| Compound | Symmetry | Case | Functional | Remark | Result | lab value |
|---|---|---|---|---|---|---|
| Fe4PdPt15 | P4/mmm, tetragonal | - | DFT-r2SCAN | - | formation energy relative to the convex hull 0.0 meV/atom; cohesive energy Ec 5.65 eV per atom; DOS at the Fermi level 0.78 per eV per atom; Sommerfeld constant without mass enhancement 37.0 mJ/(mol K²); ρ 18.32 g/cm^3; formation energy per atom including spin-orbit coupling -0.236 eV per atom | - |
| HfPdAg | Cmcm, orthorhombic | - | DFT-r2SCAN | - | formation energy relative to the convex hull 0.0 meV/atom; cohesive energy Ec 4.94 eV per atom; DOS at the Fermi level 0.31 per eV per atom; Sommerfeld constant without mass enhancement 2.19 mJ/(mol K²); ρ 12.39 g/cm^3; formation energy per atom including spin-orbit coupling -0.495 eV per atom | - |
| V2S | P4/nmm | - | PBEsol+DMFT | - | γel 6.474 mJ/(mol K²) | - |
| Ba2PtGa3 | Fmmm, orthorhombic | - | DFT-r2SCAN | - | formation energy relative to the convex hull 79 meV/atom; cohesive energy Ec 3.71 eV per atom; DOS at the Fermi level 0.56 per eV per atom; Sommerfeld constant without mass enhancement 7.98 mJ/(mol K²); ρ 6.74 g/cm^3; formation energy per atom including spin-orbit coupling -0.658 eV per atom | - |
| Ti4VGa3 | I4/mmm | - | DFT-r2SCAN | - | formation energy relative to the convex hull 59 meV/atom; cohesive energy Ec 4.42 eV per atom; DOS at the Fermi level 0.28 per eV per atom; Sommerfeld constant without mass enhancement 5.20 mJ/(mol K²); ρ 6.12 g/cm^3 | - |
| Hf2CSe MAX phase | - | - | DFT-r2SCAN | - | formation energy relative to the convex hull 0.0 meV/atom; cohesive energy Ec 7.02 eV per atom; DOS at the Fermi level 0.15 per eV per atom; Sommerfeld constant without mass enhancement 1.36 mJ/(mol K²); ρ 11.73 g/cm^3; formation energy per atom including spin-orbit coupling -1.304 eV per atom | - |
| LaCoSnN | P4/nmm, tetragonal | - | PBEsol+DMFT | - | γel 13.788 mJ/(mol K²) | - |
| YCo2Ge | Cmcm, orthorhombic | - | PBEsol+DMFT | - | γel 9.896 mJ/(mol K²) | - |
| Sr2InBi4 | I4/mmm, tetragonal | - | r2SCAN+rVV10 | - | formation energy relative to the convex hull 77 meV/atom; cohesive energy Ec 2.95 eV per atom; DOS at the Fermi level 0.37 per eV per atom; Sommerfeld constant without mass enhancement 6.09 mJ/(mol K²); ρ 7.88 g/cm^3; formation energy per atom including spin-orbit coupling -0.579 eV per atom | - |
| K3LiU2Se6 | C2/m, monoclinic | - | r2SCAN+rVV10 | - | formation energy relative to the convex hull 2 meV/atom; cohesive energy Ec 4.30 eV per atom; DOS at the Fermi level 0.20 per eV per atom; Sommerfeld constant without mass enhancement 5.5 mJ/(mol K²); ρ 5.19 g/cm^3; formation energy per atom including spin-orbit coupling -1.584 eV per atom | - |
| RuFeP2 | P2_1/m, monoclinic | +0.5% equibiaxial strain in (001) | PBEsol+DMFT | - | γel 8.240 mJ/(mol K²) | - |
| Na2ThPuF8 | I-4m2, tetragonal | - | DFT-r2SCAN | - | formation energy relative to the convex hull 44 meV/atom; cohesive energy Ec 5.30 eV per atom; DOS at the Fermi level 0.06 per eV per atom; Sommerfeld constant without mass enhancement 1.8 mJ/(mol K²); ρ 6.27 g/cm^3; formation energy per atom including spin-orbit coupling -3.734 eV per atom | - |
| YIn2AlS6 | C2/c, monoclinic | - | r2SCAN+rVV10 | - | heat capacity Cv at 50 K 62 J/(mol K); heat capacity Cv at 100 K 130 J/(mol K); heat capacity Cv at 200 K 200 J/(mol K); heat capacity Cv at 298 K 224 J/(mol K); heat capacity Cv at 600 K 243 J/(mol K); heat capacity Cv at 1000 K 247 J/(mol K) | - |
| Li2Au2GaGe | P-6m2, hexagonal | - | DFT-r2SCAN | - | formation energy relative to the convex hull 6 meV/atom; cohesive energy Ec 3.22 eV per atom; DOS at the Fermi level 0.24 per eV per atom; Sommerfeld constant without mass enhancement 3.48 mJ/(mol K²); ρ 9.33 g/cm^3; formation energy per atom including spin-orbit coupling -0.442 eV per atom | - |
| V2Ni3Pd3 | Pmmm, orthorhombic | (1+1) SL | PBEsol+DMFT | - | γel 21.392 mJ/(mol K²) | - |
| YNbO4 | P2/c, monoclinic | - | DFT-r2SCAN | - | orientation-averaged linear thermal expansion coefficient αL(300 K) 7.000 10⁻⁶/K; Grüneisen parameter at 300 K 1.295; heat capacity Cp at 300 K 114.06 J/(mol K); S at 298.15 K 107.34 J/(mol K) | - |
| NbV4Ga | Cmmm | - | DFT-r2SCAN | - | formation energy relative to the convex hull 95 meV/atom; cohesive energy Ec 4.77 eV per atom; DOS at the Fermi level 0.88 per eV per atom; Sommerfeld constant without mass enhancement 12.42 mJ/(mol K²); ρ 6.93 g/cm^3 | - |
| ScInSe2 | P6_3/mmc, hexagonal | - | PBEsol, harmonic | - | ratio of upper to lower edge frequency of the lowest phonon band gap (PBEsol, 1 if no gap) 1.04; zero-point vibrational energy calculated with PBEsol 23.1 meV/atom; phonon entropy at 298 K calculated with the PBEsol functional 168.0 J/(mol K) | - |
| Mg8In5Sn | I-4 | - | DFT-r2SCAN | - | formation energy relative to the convex hull 107 meV/atom; cohesive energy Ec 2.12 eV per atom; DOS at the Fermi level 0.38 per eV per atom; Sommerfeld constant without mass enhancement 12.6 mJ/(mol K²); ρ 4.38 g/cm^3; formation energy per atom including spin-orbit coupling -0.056 eV per atom | - |
| BaY2F8 | P4/mmm, tetragonal | - | DFT-r2SCAN | - | 50 K vibrational entropy 22 J/(mol K); 100 K vibrational entropy 76 J/(mol K); 200 K vibrational entropy 191 J/(mol K); 298 K vibrational entropy 282 J/(mol K); 600 K vibrational entropy 460 J/(mol K); 1000 K vibrational entropy 597 J/(mol K) | - |
| geikielite (MgTiO3) | R-3 | - | r2SCAN, harmonic | - | vibrational contribution to the entropy at 298 K using the r²SCAN functional 74.0 J/(mol K); r2SCAN wavenumber of the highest optical mode at Γ excluding the non-analytical term 717 cm-1; r2SCAN imaginary soft-mode frequency (most negative value, 0 if none) 0 cm-1; r2SCAN wavenumber of the lowest Γ-point optical phonon (negative when imaginary) 227 cm-1; mean vibrational frequency from the r²SCAN functional 404 cm-1; DFT-r2SCAN zero point energy 75.1 meV/atom | standard entropy = 17.82 cal/(mol K) (geikielite, rhombohedral, 298 K), highest zone-centre phonon = 714 cm⁻¹ (powder, 293 K, Raman spectroscopy) |
| Zr2Cr2Si2C | C2/m, monoclinic | - | DFT-r2SCAN | - | formation energy relative to the convex hull 68 meV/atom; cohesive energy Ec 5.63 eV per atom; DOS at the Fermi level 0.42 per eV per atom; Sommerfeld constant without mass enhancement 7.00 mJ/(mol K²); ρ 5.83 g/cm^3 | - |
| amorphous Si47C9N25H19 (mass density 2.020 g cm⁻³) | - | - | r2SCAN+rVV10 | a learned potential made the glass | vibrational contribution to the entropy at 300 K 1.44 k_B per atom; ZPVE 122 meV/atom | - |
| Co3Al | P-6m2 | - | PBEsol+DMFT | - | γel 47.12 mJ/(mol K²) | - |
| BaRh(PO4)2 | C2/m, monoclinic | - | DFT-r2SCAN | - | 50 K vibrational entropy 19 J/(mol K); 100 K vibrational entropy 60 J/(mol K); 200 K vibrational entropy 143 J/(mol K); 298 K vibrational entropy 214 J/(mol K); 600 K vibrational entropy 377 J/(mol K); 1000 K vibrational entropy 517 J/(mol K) | - |
| YBi2Cu2O4Se2 | I4/mmm, tetragonal | double counting: following, kelvin: 600 | r2SCAN+DMFT at 600 K, paramagnetic | - | DMFT bandgap Eg in the PM phase 0.0 eV; DMFT quasiparticle mass enhancement m*/mb 1.00; Sommerfeld coefficient γ per formula unit from DMFT 4.6 mJ/(mol K²); largest long-lived local moment along one axis in paramagnetic DMFT 0.01 μB; maximum instantaneous local moment along a single axis (DMFT) 0.28 μB | YBi2Cu2O4Se2 (I4/mmm): Sommerfeld coefficient = 3.6 mJ/(mol K²) (in a sample slightly short of selenium, at a low temperature, from the heat capacity, on a polycrystal) |
| TiPtSi | F-43m, cubic | - | PET-OMAD-S (machine-learned potential) | - | orientation-averaged linear thermal expansion coefficient αL(300 K) 6.414 10⁻⁶/K; Grüneisen parameter at 300 K 1.517; heat capacity Cp at 300 K 67.17 J/(mol K); S at 298.15 K 80.01 J/(mol K) | - |
| MoCr4 | I4/m, tetragonal | - | DFT-r2SCAN | - | formation energy relative to the convex hull 97 meV/atom; cohesive energy Ec 3.82 eV per atom; DOS at the Fermi level 0.22 per eV per atom; Sommerfeld constant without mass enhancement 2.60 mJ/(mol K²); ρ 7.49 g/cm^3 | - |
| Li2B4O7 | I4_1cd, tetragonal | - | DFT-r2SCAN | - | 50 K vibrational entropy 6 J/(mol K); 100 K vibrational entropy 26 J/(mol K); 200 K vibrational entropy 82 J/(mol K); 298 K vibrational entropy 139 J/(mol K); 600 K vibrational entropy 291 J/(mol K); 1000 K vibrational entropy 434 J/(mol K) | standard entropy = 155.65 J/(mol K) (298.15 K) |
| TiFeP | Pnma | - | DFT-r2SCAN | - | formation energy relative to the convex hull 16 meV/atom; cohesive energy Ec 5.23 eV per atom; DOS at the Fermi level 0.58 per eV per atom; Sommerfeld constant without mass enhancement 4.08 mJ/(mol K²); ρ 5.93 g/cm^3 | - |
| LiNdTi2O6 | Pmc2_1, orthorhombic | - | DFT-r2SCAN | - | 50 K vibrational entropy 7 J/(mol K); 100 K vibrational entropy 34 J/(mol K); 200 K vibrational entropy 108 J/(mol K); 298 K vibrational entropy 177 J/(mol K); 600 K vibrational entropy 326 J/(mol K); 1000 K vibrational entropy 448 J/(mol K) | - |
| PdGaAl2 | P21/m | - | DFT-r2SCAN | - | formation energy relative to the convex hull 123 meV/atom; cohesive energy Ec 3.92 eV per atom; DOS at the Fermi level 0.27 per eV per atom; Sommerfeld constant without mass enhancement 2.56 mJ/(mol K²); ρ 5.99 g/cm^3 | - |